First-principles data

According to N12, In₅N₂P₂Sb [R3m] has a cell volume per atom of 22.5 Å³ per atom.
At the rSCAN level, Au₂CdSiSe₄ [I-42m] shows a cell volume per atom of 25.4 Å³ per atom.
When Sr2In2O5 (Ima2) is measured, the volume is 15.46 Å³/atom (diffraction). At the r2SCAN level, brownmillerite Sr₂In₂O₅ shows a cell volume per atom of 15.6 Å³ per atom.
At the r2SCAN+rVV10 level, Mg3O2(SeO3) [R-3m] shows a cell volume per atom of 13.7 Å³ per atom.